| formula | symmetry | system | method | remark | result | measured |
|---|---|---|---|---|---|---|
| Na2TlReCl8 | P2/m | - | r2SCAN+rVV10 shifted to the HSE06 gap | - | refractive index along the b axis at 589 nm 1.70; index of refraction at 589 nm for light polarized 42° from the c-axis 0.31; refractive index at 589 nm for light polarized at 40° to a 1.98 | - |
| Sr2SnO4 | Cmce | - | HSE06 | - | theoretical minimum direct band gap 4.72 eV | optical gap 4.6 eV (roughly, at an unstated temperature, by optical absorption) |
| CsRbCl2F8 | I-4 | - | r2SCAN | - | principal component of the electric field gradient at the cesium site 0.77 ×10²¹ V/m²; asymmetry parameter of the electric field gradient at Cs 0.00; Cs quadrupolar coupling constant C_Q (absolute value) 0.064 MHz; highest Cs NQR frequency 0.014 MHz; principal component of the electric field gradient at the rubidium site 1.02 ×10²¹ V/m²; asymmetry parameter of the electric field gradient at Rb 0.00 | - |
| hexagonal Pd2Si | - | - | revTPSS | - | magnetization M 0.0 μ_B/atom | - |
| K2Ag4S3 | C2/m | interstitial K (K_i) | HSE06 | - | (+/0) CTL above the VBM 0.86 eV; (+/0) CTL below the CBM 0.02 eV | - |
| KLaGeS4 | P21 | - | r2SCAN+rVV10 and r2SCAN | - | maximum thickness-shear-mode (TSM) coupling coefficient k² 4.0 %; largest effective transverse piezoelectric coefficient of a clamped film 0.29 C/m2; maximum thin-film energy harvesting figure of merit 1.1 GPa | - |
| (001) Ni6V2O9 surface | C2/m | - | r2SCAN | - | γ_surf 1.2 J/m2 | - |
| wurtzite BeS | P63mc | +0.75% biaxial strain in the (11-20) plane | r2SCAN | - | cell volume per atom 15 Å3/atom | - |
| NbSi7C8 | P-4m2 | - | r2SCAN-L | - | N(E) within ~0.4 eV of E_F 0.276 states/eV per atom | - |
| ScAlCO | P63mc | Zr dopant on a Sc site (Zr_Sc), in the growth limit that most favours this defect | r2SCAN with HSE06 band edges | further charges may be stable | defect formation energy ΔH_D,q (q = +1, E_F = E_V) -0.67 eV; defect formation energy ΔH_D,q (q = 0, E_F = E_V) 1.14 eV | - |
| Ag3Ge5P6 | I-43m | temperature: 900, bands: hse06, carriers: holes, doping: 19 | strained cells' levels (r2SCAN, without spin-orbit coupling) | - | hole deformation potential 3.2 eV | - |
| MnAuTe4 | P2/m | - | r2SCAN+rVV10 | - | stiffness matrix element C44 23.4 GPa; stiffness matrix element C55 29.3 GPa; stiffness matrix element C66 21.3 GPa; stiffness matrix element C15 1.1 GPa; stiffness matrix element C25 -19.1 GPa; stiffness matrix element C35 4.1 GPa | - |
| Cu2GeTeS2 | Imm2 | - | r2SCAN | - | electron effective mass 0.29 m₀ | - |
| YPtGa | Pnma | - | r2SCAN | - | Y rms displacement from equilibrium along a, ⟨u_a²⟩^(1/2), at 298 K 0.084 Å; root mean square displacement (RMSD) of Y along the crystallographic b axis at 298 K 0.089 Å; u_rms,∥c(Y, 298 K) 0.086 Å; Pt rms displacement from equilibrium along a, ⟨u_a²⟩^(1/2), at 298 K 0.093 Å; root mean square displacement (RMSD) of Pt along the crystallographic b axis at 298 K 0.077 Å; u_rms,∥c(Pt, 298 K) 0.084 Å | - |
| PtGeTe | P213 | - | strained cells' levels (r2SCAN, without spin-orbit coupling) | - | deformation potential constant E_1 for electrons 4.0 eV | - |
| MgGeN2 | Cm | N-site vacancy (V_N), site 2a: 0.44 0 0.8 | HSE06 | further charges may be stable | (+/0) CTL above the VBM 2.60 eV; (+/0) CTL below the CBM 0.16 eV | - |
| PbVO3 | P4mm | T/K = 600 | r2SCAN+U | - | lattice thermal conductivity 5.2 W m⁻¹ K⁻¹; lattice contribution to thermal conductivity in the isotopically pure limit 5.2 W m⁻¹ K⁻¹; κ_lat (grain size 100 nm) 3.7 W m⁻¹ K⁻¹; lattice thermal diffusivity α_L 1.8 mm²/s; isochoric volumetric heat capacity 2.83 MJ/(m³ K); heat-capacity-weighted anharmonic linewidth (% of frequency) 4.0 | - |
| Al5N2As3 | Imm2 | - | BEEF-vdW | - | N(E) within ~0.2 eV of E_F 0.052 states/eV per atom | - |
| CuInTeS | I212121 | - | TASK | - | theoretical TASK band gap indirectness (E_dir − E_g) 0.00 eV | - |
| Ba2TmReO6 | Fm-3m | - | r2SCAN | - | bulk modulus B_0 161 GPa | - |
| CdZn4Te5 | P3m1 | - | r2SCAN+rVV10 | - | cell volume per atom 29 Å3/atom | - |
| ZrTiMoLi | F-43m | - | PET-MAD-S 1.6 (machine-learned potential) | - | enthalpy of formation 0.1 eV per atom | - |
| Ti9InGa2 | P4/mmm | - | r2SCAN | - | stiffness matrix element C11 156 GPa; stiffness matrix element C12 80.9 GPa; stiffness matrix element C13 89.7 GPa; stiffness matrix element C33 163 GPa; stiffness matrix element C44 89.8 GPa; stiffness matrix element C66 92.1 GPa | - |
| YPd3Ga4 | P4/mmm | - | r2SCAN-L | - | cell volume per atom 18 Å3/atom | - |